Computed values

Formula	Space group	System	Method	Remark	Maximum zone-center phonon frequency (no LO-TO splitting) [cm⁻¹]	observed
Li3BN2 (lithium boron nitride)	P42/mnm	-	r²SCAN	without LO-TO splitting	1724	-
Sr4Sn4O11	P1	-	r²SCAN	without LO-TO splitting	736	-
Al1 Cu1 Hf1 Ni1	F-43m	-	HSE06	without LO-TO splitting	268	-
ordered Rb0.5K0.5As3	I422	-	PBEsol	without LO-TO splitting	336	-
ordered Cd0.25Zn0.75Se0.25Te0.75	R3m	-	r²SCAN	without LO-TO splitting	217	-
Rb2ZrF6 (rubidium hexafluorozirconate)	P-3m1	-	PBE+D3	without LO-TO splitting	560	-
Ag1 Pb1 S2 Se1 Y1	Cmcm	using the BaYAgS2Se cell parameters	CAM-B3LYP	without LO-TO splitting	278	-
C4 Fe3 O12 Sr1	R3	-	r2SCAN+U	without LO-TO splitting	1504	-
Au1 Bi1 Rb2	Cmcm	using the Rb2AgBi cell parameters	PBEsol	without LO-TO splitting	148	-
Bi1 Mo1 O8 P1 Rb2	Ibca	-	r²SCAN	without LO-TO splitting	1117	-
Hf1 Ni4	I4/m	-	HISS	without LO-TO splitting	241	-
LiZn(SO4)F (lithium zinc fluorosulfate)	Pnma	-	r²SCAN	without LO-TO splitting	1201	-
S1 Se1 Sn1	P2/m	-	LDA	without LO-TO splitting	306	-
Cu1 S2 Sr1	P4/mmm	-	SevenNet-0 (machine-learned potential)	without LO-TO splitting	236	-
rock-salt gallium nitride	Fm-3m	-	PET-MAD-S 1.6 (machine-learned potential)	without LO-TO splitting	267	GaN (F-43m): highest zone-centre phonon 552 cm⁻¹
Al1 In6 P6 Sb1	R3m	-	MACE-MPA-0 (machine-learned potential)	without LO-TO splitting	406	-
As2 Hg1 Sn1	I-42d	-	r²SCAN	without LO-TO splitting	225	-
B1 Ga1 Ti1	P-6m2	-	MACE-MPA-0 (machine-learned potential)	without LO-TO splitting	631	-
La1 Ni2 Sc1 Sn2	P-3m1	shear strain of +1.5% between the [11-20] and [0001] directions	MACE-MPA-0 (machine-learned potential)	without LO-TO splitting	219	-
NbS2	P63/mmc	on the lattice of NbSe2	rVV10	without LO-TO splitting	357	unstrained NbS2 (3-layer polytype, R3m): highest zone-centre phonon 450 cm⁻¹ (Raman spectroscopy)
Ag1 Au1 O4 Y2	P-6m2	-	r²SCAN	without LO-TO splitting	668	-
Cl6 Na1 Re1	C2/m	-	r2SCAN+rVV10	has imaginary modes; without LO-TO splitting	380	-
As1 Au1 Ca1	P-6m2	+1.5% [1-100] uniaxial strain	HSE06	without LO-TO splitting	178	-
C2H8AtN	C2/m	-	r2SCAN+D4	without LO-TO splitting	3140	-
ordered BaAgAs0.5Sb0.5	P-6m2	-	PET-MAD-S 1.6 (machine-learned potential)	without LO-TO splitting	162	-
Cu2HgIn2S5	Cm	-	PBEsol	without LO-TO splitting	333	-
F4 O2 Os1	P61	(0001) plane strained biaxially by +1.5%, remaining dimensions unchanged	PET-OMAD-S+D3(BJ) (machine-learned potential)	without LO-TO splitting	1005	-
Au1 In1 O4 Ra2	P4/mmm	biaxially strained by +0.75% in the (110) plane	PBEsol	without LO-TO splitting	622	-
Zr4RuCo	I422	-	PET-OMat-S (machine-learned potential)	without LO-TO splitting	199	-
ScSi2	Cmcm	on the lattice of ScGe2	HSE06	without LO-TO splitting	404	-
Pb2MgSnSe4	P2/m	+2.25% uniaxial strain along [010]	SG4	without LO-TO splitting	181	-
LiHoSe2	R-3m	-	r²SCAN	without LO-TO splitting	251	-